DFT-LDA gives B2 AgCd a mean atomic volume of 17.3 Å3/atom. Experimentally, it has a volume of 18.46 Å³/atom (diffraction).
PET-MAD-S 1.6 (machine-learned potential) predicts that Ta2V3Si(10-10) surface (P6_3/mmc) (slab thickness = 12.8 Å) (remark: doubtful: the cell isn't fully relaxed) has a surface energy γ of 2.95 J m-2.
r2SCAN meta-GGA predicts that ThUC2 (I4_1/amd) has a ΔEf of -0.32 eV/atom.
MACE-MPA-0 (machine-learned potential) gives TaWVRu (F-43m) an isotropic shear modulus μ (Hill approximation) of 94.99 GPa, a Young's modulus (Voigt–Reuss–Hill average) of 257.0 GPa, a C11 of 426.7 GPa, a C12 of 222.6 GPa, a C44 of 90.55 GPa and a Poisson's ratio from the Hill-averaged bulk and shear moduli of 0.353.
r2SCAN+U predicts that Na23Tb3Mn10O36 (C2) has a mean atomic volume of 10.9 Å3/atom.
GFN1-xTB (tight binding) predicts that CuPt-ordered Ga0.5Al0.5As ([0001] axis strained uniaxially by +3%) has a frequency of the lowest Γ-point optical mode (negative values denote imaginary frequencies) of 47.88 cm⁻¹.
WC predicts that CsO3Cl (R3m) (fixed RbO3Cl cell) has a hole conductivity effective mass (directional harmonic mean) of 1.587 m₀.
r2SCAN+rVV10 gives CdSbSe2I (C2/m) a net magnetization of 0.00 μB per atom.